First-principles data

## CaH$_{2}$S$_{2}$ in P-3m1
r2SCAN+rVV10 results
elastic constant C33: 26.33 GPa
elastic constant C44: 11.44 GPa
Poisson's ratio (Hill average): 0.278

## YFeIrSi2 in I-4m2
HSE06 hybrid DFT results
elastic constant C33: 284.3 GPa
elastic constant C44: 106.3 GPa
Poisson's ratio (Hill average): 0.230
longitudinal speed of sound in a polycrystal: 6.152 km/s
transverse speed of sound in a polycrystal: 3.643 km/s
elastic Debye temperature: 481.4 K

## wolframite-type magnesium tungstate
HSEsol results
elastic constant C33: 308 GPa
elastic constant C44: 81.8 GPa
elastic constant C66: 48.3 GPa

## Cr3Si-type V$_{3}$Ge
rev-vdW-DF2 results
elastic constant C33: 246 GPa
elastic constant C44: 48.4 GPa
elastic constant C66: 48.4 GPa
observed: C44 72.3 GPa (4.2 K)